First-principles data

ordered Hf0.5Ti0.5NiGe2 in P4mm / HISS (remark: without LO-TO splitting) / highest zone-center phonon frequency: 283 cm⁻¹
indium phosphide (100) with an InGaAs2 (001) [zincblende (100)] overlayer, fit 2 / r²SCAN+rVV10 (remark: not checked against measurements) / valence offset (film less substrate): 0.42 eV / conduction offset (film less substrate): -0.39 eV
ordered Ba0.5Ca0.5Ag in P4/mmm / r2SCAN / reflectance (450 nm): 54 % / reflectance (550 nm): 46 % / reflectance (633 nm): 43 % / reflectance (650 nm): 42 %
NpTlNaCl5 in C2/c / r²SCAN+rVV10 / energy above hull: 100 meV/atom / cohesive energy: 3.88 eV/atom / density: 4.30 g/cm³ / formation energy with spin-orbit coupling: -1.953 eV/atom
BiSbSSe2 in C2/m / SevenNet-0+D3(BJ) (machine-learned potential) / bulk modulus: 40 GPa
Au2NiSb6 in P-31m / r²SCAN+rVV10 (remark: metallic, and in good metals electrons carry most of the heat) / bulk over shear modulus: 2.28 / longitudinal sound speed: 3.85 km/s / transverse sound speed: 2.03 km/s / mean sound speed: 2.27 km/s / Debye temperature: 233 K / minimum lattice thermal conductivity: 0.52 W/(m K)
CuIr7Th4 in R-3m / r2SCAN / shear modulus: 74 GPa / Young's modulus: 197 GPa
HgAgRb2F6 in Fm-3m / r2SCAN / mean Bader charge (Rb): 0.92 e / mean Bader charge (Ag): 1.18 e / mean Bader charge (Hg): 1.34 e / mean Bader charge (F): -0.73 e
CuAu-ordered GaP0.5As0.5 / PBEsol / mean electron effective mass: 0.07 electron masses
Pb3Si in Pmma / BLYP / lowest optical phonon at the zone centre (negative if imaginary): 15.30 cm⁻¹
kalsilite AlKSiO4 in P31c, (11-20)-oriented surface, terminated by O over O and KAlSiO and, on the other side, terminated by O over KAlSiO / r2SCAN / mean surface energy: 1.50 J/m² / filled surface states above valence top: 1.76 eV / empty surface states below conduction bottom: 0.32 eV / mean tensile surface stress averaged over directions: 0.8 N/m
AmFr2F8 in I4/mmm / r2SCAN / mean Bader basin volume (Fr): 40.4 Å³ / mean Bader basin volume (Am): 12.9 Å³ / mean Bader basin volume (F): 15.7 Å³
GdCeH2Br4 in P-6m2 / r²SCAN+rVV10 / net magnetic moment: 0.75 μB per atom
Ti3V3Ir2 in R32 / LDA (remark: doubtful: it includes the strain energy of another functional's geometry) / formation energy: -0.55 eV per atom
CuCo8Hf3 in R3m / r2SCAN / states at Fermi level with spin-orbit coupling: 0.95 per eV per atom / cohesive energy with spin-orbit coupling: 5.12 eV/atom
HfPbO3 in I4/m / PBEsol / formation energy: -2.58 eV per atom
open-framework Si (Si24) / HSE06+SOC / undoped Seebeck coefficient (a, 600 K): -129 μV/K / undoped Seebeck coefficient (a, 900 K): -111 μV/K / undoped Seebeck coefficient (b, 600 K): 322 μV/K / undoped Seebeck coefficient (b, 900 K): 195 μV/K / undoped Seebeck coefficient (c, 600 K): 140 μV/K
NaMoO8P2 in P212121 / r²SCAN+U / elastic constant (C11): 110 GPa / elastic constant (C12): 23.9 GPa / elastic constant (C13): 36.0 GPa / elastic constant (C22): 32.5 GPa / elastic constant (C23): 13.1 GPa / elastic constant (C33): 67.5 GPa
Mg3CaSi4O12 in C2 / HSE06 / theoretical least direct gap: 6.74 eV / theoretical band gap with spin-orbit coupling: 6.73 eV
PdNi2Co3FeMn in P-1 / MACE-MPA-0 (machine-learned potential) / shear modulus (Hill average): 89.06 GPa / Young's modulus (Hill average): 229.3 GPa / highest zone-centre vibration of the computed cell: 275.9 cm⁻¹ / energy of mixing from MnFeCo3Ni3 and MnFeCo3Pd3 in the C2/m structure: 27.09 meV/atom / Poisson's ratio (Hill average): 0.287 / longitudinal speed of sound in a polycrystal: 5.806 km/s
Au2PdF8 in P21/c / r2SCAN / mean phonon frequency (Pd): 160 cm-1 / mean phonon frequency (Au): 144 cm-1 / mean phonon frequency (F): 315 cm-1
Co2Mn3O8 in C2/m, neutral Mn-on-Co antisite, 26-atom cell / r2SCAN / net spin moment of the cell: 4 μB / largest spin moment on one atom: 3.962 μB
Ga2Mn5V in I4/mmm / r2SCAN / field gradient Vzz (V): -0.17 ×10²¹ V/m² / field gradient's asymmetry (V): 0.00 / quadrupole coupling size (V): 0.213 MHz / highest NQR line (V): 0.046 MHz / field gradient Vzz (Ga): -4.66 ×10²¹ V/m² / field gradient's asymmetry (Ga): 0.00
Rb2Se3 (010)/germanium (100) interface, fit 2 / r²SCAN+rVV10 / work of separation: 0.679 J/m² / shortest distance across: 2.56 Å / interface dipole: -2.45 eV
NpLaBaO6 in P-31c / r2SCAN / electrons per atom (filled shells, Ba 5p): 5.9 / band centre from the valence band top (filled shells, Ba 5p): -10.48 eV / electrons per atom (filled shells, La 5d): 1.1 / band centre from the valence band top (filled shells, La 5d): -2.20 eV / electrons per atom (filled shells, La 4f): 0.2 / band centre from the valence band top (filled shells, La 4f): -1.21 eV
Zn2BeSTe2 in P63mc, +1.5% isotropic strain within the (11-20) plane / HSE06 / theoretical smallest direct gap: 1.310 eV / energy relative to the unstrained cell: 4.012 meV/atom / mean in-plane stress, positive in tension: 1.784 GPa
Ru5WTi4 in P4/mmm / r2SCAN / unscreened plasma energy of free electrons: 4.10 eV / least unscreened plasma energy over polarisations: 2.71 eV / lowest plasmon: 11.03 eV / sunlight absorbed by an opaque piece: 41 % / daylight through a 10 nm film: 11 % / width of hyperbolic range: 0.00 eV
Ga2SrO4 in P21/c, absolute temperature 600 K / r2SCAN / median free path (heat carriers): 7.3 nm / median speed (heat carriers): 2.4 km/s / median lifetime (heat carriers): 3.0 ps
Sb3Te2S in P-3m1, neutral S vacancy / r²SCAN+rVV10 / change of the net moment by a vacancy: 0.00 μB
AlCuSSe in Cc, (010)-oriented surface, d_slab = 15.3 Å / MS2 / surface electron affinity: 3.53 eV
ZnMg2Te3 in Cc, Ho at the Zn position / r²SCAN+rVV10 with HSE06 band edges (remark: 4f levels left out) / transition level above valence band (+1/-1): 2.32 eV / transition level below conduction band (+1/-1): 0.61 eV
C30H34 in P-1 / r²SCAN+rVV10 / volume: 8.5 Å³ per atom [experimental value: volume 9.25 Å³/atom (293 K, diffraction)]